Calculated properties

ScBe5(0001) slab [P6/mmm] by r²SCAN → surface energy γ 2.51 J m-2
Na2HgSe2 [I4/mmm] by r²SCAN → volume per atom 29.4 Å3/atom
fcc Rh, at 10 GPa by LDA → DOS near EF (about ±0.2 eV) 1.207 states/eV per atom, Fermi-surface average of vF 6.462 10⁵ m/s
Lu2GeWO8 [I-4] by HSE06 → magnetic moment 0.00 μB/atom
ordered W0.5Mo0.5Se2, two-dimensional (2D) nanosheet, +2% biaxial strain in its plane by GGA-PBE → electron affinity 4.04 eV
LiSi2P3 [Cc] by r²SCAN → magnetic moment 0.00 μB/atom
NaCa4Al3O9 [R-3] by r²SCAN → high-frequency dielectric constant 3.02, lowest optical phonon frequency -108 cm^-1, max. Gamma-point phonon frequency (incl. LO/TO splitting) 943 cm^-1
LiFeCrF6 [Cmmm] by r²SCAN+U → volume per atom 11.2 Å3/atom
LiAuF4 [P21/c] by r²SCAN → ρ 5.63 g/cm³, E_hull (compound itself excluded from the hull) 59 meV atom⁻¹, energy of cohesion 3.28 eV/atom
YCdInSn [Pmmm] by r²SCAN → volume per atom 24.4 Å3/atom
Bi2Se3, two-dimensional (2D) nanosheet, two layers, parallel, Se over Bi by PBE+D3(BJ) → bilayer E_bind per unit area 0.338 J m-2
YCo2Ge2 [I4/mmm] by r²SCAN → ΔEf -0.55 eV/atom
KTi2F7 [P2/m] by r²SCAN+U → current spin polarization along the optimal direction 0.0 %, largest altermagnetic band splitting 0.00 eV, mean altermagnetic band splitting 0.000 eV
tetragonal Mo5Si3 [I4/mcm] by r²SCAN, from the optical spectrum → free-carrier plasma frequency ωp 3.43 eV
SnS [C2/m] by HSE06+D3 → volume per atom 23.0 Å3/atom; vs expt.: SnS (Pnma): volume 24.19 Å³/atom (diffraction)
AlN [Fm-3m] by PET-OMAD-S (machine-learned potential) → Poisson's ratio (Voigt–Reuss–Hill average) 0.159, aggregate compressional wave velocity VP 11.55 km/s, isotropic aggregate VS 7.354 km/s, Debye temperature derived from elastic moduli 1190 K; vs expt.: AlN (P63mc): longitudinal speed of sound 10.45 km/s (ceramic, sintered, 4-6 um grains, 1-2% voids), Debye temperature 1150 K (298 K); AlN (hexagonal, P63mc): Poisson's ratio 0.25 (ceramic); AlN (wurtzite, P63mc): transverse speed of sound 6333 m/s
InAlO3 [Imma] by optB88-vdW → calculated lowest direct band-gap energy E_dir 1.778 eV
ordered AlP0.5Sb0.5 [P3m1], -3% biaxial strain in the (0001) plane by GGA-PBEsol → lowest zone-centre optic mode frequency (negative when imaginary) 59.88 cm^-1
AuPd2Sn [P-6m2] by MACE-MPA-0 (machine-learned potential) → lowest zone-centre optic mode frequency (negative when imaginary) 63.35 cm^-1
MoWAl6 [P4/mmm] by GGA-PBEsol → lowest zone-centre optic mode frequency (negative when imaginary) 111.4 cm^-1
BaMgGe [P4/nmm] by HSE06 → calculated band-gap energy 0.00 eV
SrAs2O6 [P63/mcm] by r²SCAN → magnetic moment 0.00 μB/atom
Cd6SSe2Te3 [Cm], -2.25% biaxial strain in the (001) plane, other dimensions held by HSE06@PBE → calculated lowest direct band-gap energy E_dir 1.012 eV
MnRhAs [P-62m], Cu_Rh, 11.1% Cu by GGA-PBEsol → lattice constant a 6.401 Å, unit-cell parameter c 3.588 Å, average of the 4 shortest interatomic distances from the doping site 2.431 Å, volume change per atom -0.339 %